Simulation summary

According to r2SCAN meta-GGA, Th3InN (Pm-3m) has a mass density of 10.92 g/cm^3, an energy above the lowest-energy combination of other phases of 22 meV per atom, a cohesive energy Ec of 5.84 eV atom⁻¹ and a total DOS at the Fermi energy of 0.87 per eV per atom. At the r2SCAN meta-GGA level, antifluorite disodium telluride shows an atomic volume of 32.2 Å³ per atom. As measured, it has a volume of 32.60 Å³/atom (diffraction). At the r²SCAN+rVV10 level, TiTa₄MoSn₂ (No. 115) shows a calculated Eg of 0.00 eV. At the DFT (PBEsol) level, KCuTe (No. 129) shows an atomic volume of 26.3 Å³ per atom. Experiment gives KCuTe (P63/mmc) a volume of 28.57 Å³/atom (diffraction). At the MACE-MPA-0 (machine-learned potential) level, Mg5MnSe2Te4 (Cm) shows a lowest zone-center optical phonon frequency (negative if imaginary) of 40.18 1/cm. At the r2SCAN meta-GGA level, niobium dicarbide (No. 191) shows an atomic volume of 9.1 Å³ per atom. According to r2SCAN meta-GGA, Mn₃Ni₂PtSb₃ (No. 156) has a maximum local magnetic moment of 3.97 Bohr magnetons, a net magnetization of 0.89 T, a spin polarization ratio at the Fermi energy (absolute value) of 50 % and a FM stabilisation energy against the most favourable competing order of 100 meV per magnetic atom. According to DFT (PBEsol), TiNiP8 (P-31c) has an atomic volume of 14.6 Å³ per atom. According to linear response in PBEsol, La₃AlCl₃ (No. 221) has a λ of 0.14. According to r2SCAN meta-GGA, Ba₂Ca₂Mn₃O₉ (No. 44) has a mass density of 5.26 g/cm^3, an energy above the lowest-energy combination of other phases of 58 meV per atom and a cohesive energy Ec of 5.35 eV atom⁻¹. According to HSEsol, LiBSiO₄ (No. 82) (at 5 GPa) has a calculated Eg of 8.69 eV. According to HSE06 hybrid DFT, diboron trioxide (No. 43) has a calculated direct gap Eg^dir of 8.41 eV. According to PBEsol+D3(BJ), CaMg₂Bi₂ (No. 164) has a directional harmonic mean hole mass ⟨1/mh*⟩⁻¹ of 0.113 m0. As measured, it has a hole mass of 0.46 m_e (single crystal, density-of-states mass from room-temperature Seebeck and Hall data). According to r²SCAN+rVV10, Rb₂CaSnPo₄ (No. 10) has an E_form of -0.81 eV atom⁻¹. At the MACE-MPA-0 (machine-learned potential) level, ordered Ta₀.₅Nb₀.₅N (No. 187) shows a lowest zone-center optical phonon frequency (negative if imaginary) of 161.8 1/cm. According to r2SCAN meta-GGA, α-sodium ferrite (No. 166) has a maximum local magnetic moment of 3.90 Bohr magnetons, a net magnetization of 0.00 T and a FM stabilisation energy against the most favourable competing order of -18 meV per magnetic atom. Experiment gives it a saturation moment per atom of 1.25 μB (in a saturating field, pulsed-field magnetization to 25 T). Experiment gives NaFeO2 (β, Pna21) an ordered moment of 4.2 μB (for Fe, 290 K).